1. orthorhombic BiSe$_3$Y$_4$ [Cmmm]: r2SCAN+rVV10 elastic modulus c$_{44}$ 24.4 GPa, elastic modulus c$_{55}$ 84.8 GPa, elastic modulus c$_{66}$ 24.8 GPa
2. chalcopyrite As$_2$MgSi: HSE06 + SOC undoped electrical conductivity over relaxation time at 900 K 6.6e-05 ×10¹⁸ per Ω m s
3. C12H8Br2N2O2Ru [Pc]: HSE06 calculated band gap 3.08 eV
4. monoclinic Ca$_2$CeMoO$_6$ [P2$_1$/c]: HSE06 calculated band gap 1.30 eV
5. orthorhombic C$_2$Ru$_2$Sr [Fddd]: r2SCAN R at λ = 450 nm 47 %, R at λ = 550 nm 47 %, R at λ = 633 nm 48 %, R at λ = 650 nm 48 %
6. tetragonal Au$_4$Mg$_2$Sr [I4/mmm]: r2SCAN (remark: metallic, and in good metals electrons carry most of the heat) bulk-to-shear modulus ratio 2.73, longitudinal speed of sound 3.32 km/s, transverse wave speed c$_T$ 1.65 km/s, average sound velocity 1.85 km/s, θ$_{Debye}$ 201 K, κ$_{min}$ 0.49 W/(m·K)
7. cubic AgCu$_4$Zr [F$\bar{4}$3m]: r2SCAN optical dielectric constant (real part, 633 nm) -3.2, imaginary part of the relative permittivity at 633 nm 24
8. C20H28CoNa2O26 [P-1, no. 2], (110) surface, HO3 termination above CH5O: r2SCAN+U+rVV10 outward displacement of the outermost H atoms relative to the slab centre -0.09 Å
9. monoclinic CCr$_2$ScSi$_2$Y [Cm]: r2SCAN elastic modulus c$_{46}$ 11.7 GPa
10. HgIn(01$\bar{1}$2)/TeO$_2$(100) interface: r2SCAN+rVV10 minimum interfacial distance 2.15 Å, interface dipole barrier -0.0685 eV
11. SnGe4C [I-4m2], As substituting for Ge (next to 2 Ge and 2 Sn), 1 in 20: r2SCAN lattice constant a 3.861 Å, c-axis length 16.66 Å, mean dopant-site bond length (CN = 4) 2.532 Å, relative change in mean atomic volume 0.396 %
12. hexagonal AgIn$_2$ [P6$_3$/mmc]: PBEsol cell volume per atom 21.8 A^3/atom [expt.: AgIn2 (I4/mcm): volume 22.17 Å³/atom (diffraction)]
13. orthorhombic GeTi$_2$Zr [Cmcm]: r2SCAN calculated band gap 0.00 eV
14. 3R-AgNiO$_2$ [R$\bar{3}$m]: PBEsol+DMFT at 600 K magnetic-ion character at the poorer band edge in DMFT, set to 0 if gapless or if a wide band determines the gap 0.00 %
15. tetragonal LiNaPo [P4/nmm]: HSE06 calculated band gap 1.95 eV
16. trigonal Se$_3$Ti$_2$ [P$\bar{3}$1c]: r2SCAN magnetization M 0.00 μ_B/atom